Compound, Space group, Case, Theory, Average volume per atom [Å3/atom], experiment
bismuth orthoniobate, P1̄, -, DFT-PBEsol, 13.5, volume = 13.55 Å³/atom (diffraction)
IrCuAl₂, Cmme, pressurized to 3 GPa, DFT-HSE06, 13.1, -
LaCu₂, P6/mmm, -, PBE+D3, 19.9, volume = 20.76 Å³/atom (diffraction)
copper indium disulfide, R3m, -, DFT-r2SCAN, 21.2, CuInS2 (I-42d): volume = 21.20 Å³/atom (diffraction)
Zr4Pt7Ge6, Im-3m, -, DFT-r2SCAN, 16.9, -
beta-dialuminium titanium pentaoxide, Cmcm, -, DFT-r2SCAN, 10.2, -
BaGeP2S8, C2/m, -, DFT-PBEsol, 22.8, -
La₂Si, P6̄2m, -, DFT-r2SCAN, 29.4, -
InGa, Fd3̄m, -, TPSS, 22.5, -
FeCo₄Al, P3m1, -, r2SCAN+rVV10, 11.3, -
Am2Nb2O7, Cmc21, -, DFT-r2SCAN, 13.7, -
KRb₅Cu₂Br₄, C2/m, -, DFT-HSE06, 43.0, -
12R-PbI2, R-3m, -, r2SCAN+rVV10, 42.5, volume = 41.84 Å³/atom (diffraction)
FePt₃Cu₂, P4/mmm, -, SOGGA, 13.2, -
potassium triniobate, Cmcm, -, DFT-r2SCAN, 15.1, volume = 14.91 Å³/atom (diffraction)
TlBiNiCl₆, P312, -, r2SCAN+U+rVV10, 29.2, -
LaAuZn₂Sn, Imm2, -, DFT-PBEsol, 21.2, -
In₂AlF₆, C2/m, -, DFT-PBEsol, 13.9, -
monoclinic lanthanum cobalt manganese oxide, -, -, r2SCAN+U, 11.8, -
Fe₃CoSi₄, R3, -, DFT-r2SCAN, 10.8, -
HfTcRhSn, F4̄3m, -, DFT-r2SCAN, 16.7, -
C₃H₄EuN₄O₃, P2₁/c, -, r2SCAN+rVV10, 11.4, -
Ni₂CuAl₃, Cmmm, pressurized to 20 GPa, r2SCAN+rVV10, 10.9, -
ZnThO₃, Pnma, -, DFT-r2SCAN, 12.5, -